Crystal; Space group; System; experiment; Functional; Remark; Result
Ca2SnO4; Pbam, no. 55; -; -; PBE0; -; low-frequency dielectric constant 11.8
PbSn2S5; Pnma; (001) surface; -; r2SCAN+rVV10; -; E_surf 0.27 J/m²
MnAu2Zn5; I4/mmm, no. 139; -; -; r2SCAN meta-GGA; -; formation energy per atom -0.14 eV atom⁻¹
Bi3TcO7; P21; -; -; r2SCAN meta-GGA; -; Fermi-level density of states g(EF) in the presence of SOC 0.20 per eV per atom
Pd4Pt5Zn2; C2/m, no. 12; -; -; r2SCAN meta-GGA; -; ⟨ε2^inter⟩ (800–2500 nm) 64
Si–Al–O–N glass (28.5 at.% Si, 7.1 at.% Al, 58 at.% O and 6.4 at.% N); -; -; -; a learned potential; -; "density 2.374 g/cc; atom density 71.156 atoms/nm³; average coordination number of the cations 4.017"
Ag3Mg4F12; Im-3; -; -; r2SCAN meta-GGA; -; "mean atoms-in-molecules (AIM) basin volume for Ag 16.3 Å^3; mean atoms-in-molecules (AIM) basin volume for Mg 4.5 Å^3; mean atoms-in-molecules (AIM) basin volume for F 13.5 Å^3"
AgCd2InSe4; I-42m, no. 121; -; -; HSE06 + spin-orbit coupling; -; "Seebeck coefficient Sa of the undoped material at 600 K -726 μV/K; Seebeck coefficient Sa of the undoped material at 900 K -479 μV/K; Seebeck tensor component Scc at 600 K without doping -704 μV/K; Seebeck tensor component Scc at 900 K without doping -469 μV/K"
Ge(SeO3)2; P2_1/c, no. 14; chlorine substituting for oxygen, site 4e at 0.29 0.71 0.59; -; r2SCAN with HSE06 band edges; -; "no. of unpaired e⁻ (charge +1) 0.00; no. of unpaired e⁻ (charge 0) 1; no. of unpaired e⁻ (charge -1) 0.00"
Sr2ScO4; I4/mmm, no. 139; -; -; HSE06 hybrid DFT; -; bulk elastic modulus 109 GPa
KH; -; potassium vacancy hopping, rock-salt, q=-1; -; r2SCAN meta-GGA; -; Em (shortest jump, 4.00 Å) 0.46 eV
Ti3S2Se3Te; P3m1; +5.4% shear strain between [11-20] and [1-100]; -; HSE06 hybrid DFT; -; calculated energy gap 0.00 eV
Ca2Ga3Sn; Cm, no. 8; -; -; r2SCAN meta-GGA; -; bulk elastic modulus 51 GPa
Li2SrPaBr8; P-1, no. 2; -; -; r2SCAN+rVV10; -; "VB1–VB2 splitting in the spin channel of the VBM 1.98 eV; energy spacing ΔE between the α- and β-spin valence-band tops 1.97 eV"
Li2PO2N; Cmc2_1, no. 36; -; -; r2SCAN meta-GGA; -; "longitudinal e_max 0.90 C m⁻²; maximum d33 over all directions 5.0 pC/N; maximum shear piezoelectric coefficient d 6.6 pC/N; absolute value of the hydrostatic piezoelectric charge coefficient 0.4 pC/N; maximum longitudinal g coefficient 66.6 mV m/N; maximum piezoelectric coupling k² for the thickness mode 4.9 %"
La2Pd4SbP3; P-4m2, no. 115; -; -; r2SCAN meta-GGA; -; "NN Pd–P separation 2.38 Å; NN Pd–Sb separation 2.61 Å; NN La–Pd separation 3.23 Å"
Ag3BiO3; I4_1, no. 80; native oxygen interstitial; -; r2SCAN with HSE06 band edges; further charges may be stable; "(0/-) thermodynamic transition level above the valence band edge 0.92 eV; (0/-) thermodynamic transition level below the conduction band edge 1.70 eV; (-/2-) thermodynamic transition level above the valence band edge 1.23 eV; (-/2-) thermodynamic transition level below the conduction band edge 1.38 eV"
melilite-type La2Be2GeO7; -; -; -; HSE06 hybrid DFT; -; formation energy per atom -2.97 eV atom⁻¹
Al3PAs2; P3m1, no. 156; -; -; HSE06 hybrid DFT; -; calculated energy gap 2.07 eV
Co2Pt7; Fmmm, no. 69; -; -; r2SCAN meta-GGA; -; "Fermi-level density of states g(EF) in the presence of SOC 0.82 per eV per atom; cohesion energy calculated with SO coupling 5.14 eV atom⁻¹"
Ge(TeO3)2 (010) surface; P2_1/c, no. 14; O-terminated, with O, TeO and Ge beneath, from the bulk band edges; -; r2SCAN meta-GGA; -; E_vac − E_CBM 3.87 eV
Y3AgGa2; P-3m1, no. 164; -; -; r2SCAN meta-GGA; -; "EFG tensor eigenvalue Vzz for Ag 0.09 ×10²¹ V/m²; EFG asymmetry (Ag) 0.00"
Pb4ZnS4Te; I4/m, no. 87; -; -; MACE-MPA-0 (machine-learned potential); without LO-TO splitting; highest Γ-point phonon frequency 226 cm⁻¹
α-Pt2Si; -; +2% uniaxial strain along [001], other dimensions held; -; DFT (PBEsol); -; "near-Fermi-level density of states (DOS, window half-width ≈ 0.2 eV) 0.245 states/eV per atom; mean magnitude of the group velocity on the Fermi surface 10.81 10⁵ m/s; Drude plasma energy ħω_p averaged over directions 7.237 eV; free-carrier plasma energy in the ab plane 6.075 eV; c-axis unscreened plasma energy 9.129 eV; direction-averaged ρλ 10.99 10⁻¹⁶ Ω m²"
monoclinic HfO2; -; sulfur substituting for oxygen neighboring nitrogen substituting for oxygen; -; HSE06 hybrid DFT; "N_O–S_O(+7) has rearranged away from the named sites; N_O–S_O(+7) may not be converged; N_O–S_O(+5) may not be converged; a level of N_O–S_O may be missing"; "(7+/5+) thermodynamic transition level above the valence band edge 1.02 eV; (7+/5+) thermodynamic transition level below the conduction band edge 4.67 eV"
Nb2CSi; Pmm2, no. 25; -; -; HSE12+SOC; -; calculated energy gap 0.00 eV
Co4N; Pm-3m; -; Co4N (Pm-3m): ordered moment = 1.43 μB (film, for Co, 300 K, XMCD); r2SCAN+rVV10; -; "near-Fermi-level density of states (DOS, window half-width ≈ 0.2 eV) 0.970 states/eV per atom; near-EF spin polarization -79.56 %; largest atomic spin magnetic moment 2.098 μ_B"
La6Sn3O2; I4/mmm, no. 139; -; -; r2SCAN meta-GGA; -; lowest ω_opt(Γ) (< 0 if imaginary) 41.87 cm⁻¹
Cd6Be2Se5Te3; P3m1, no. 156; -; -; r2SCAN0; -; calculated minimum vertical band gap 1.874 eV
KCaBe2(BO3)2F; P-31c; -; -; r2SCAN meta-GGA; -; "mean atoms-in-molecules (AIM) basin volume for K 17.4 Å^3; mean atoms-in-molecules (AIM) basin volume for Ca 11.7 Å^3; mean atoms-in-molecules (AIM) basin volume for Be 1.4 Å^3; mean atoms-in-molecules (AIM) basin volume for B 1.7 Å^3; mean atoms-in-molecules (AIM) basin volume for O 15.2 Å^3; mean atoms-in-molecules (AIM) basin volume for F 13.7 Å^3"
ZnBeSe2; P3m1, no. 156; at 600 K; -; r2SCAN meta-GGA; -; "cutoff frequency for 50% of the phonon heat transport 57 cm⁻¹; cutoff frequency for 90% of the phonon heat transport 131 cm⁻¹"
Ca3La2Pd2; C2/m, no. 12; -; -; r2SCAN meta-GGA; -; electronic DOS at the Fermi energy 1.00 per eV per atom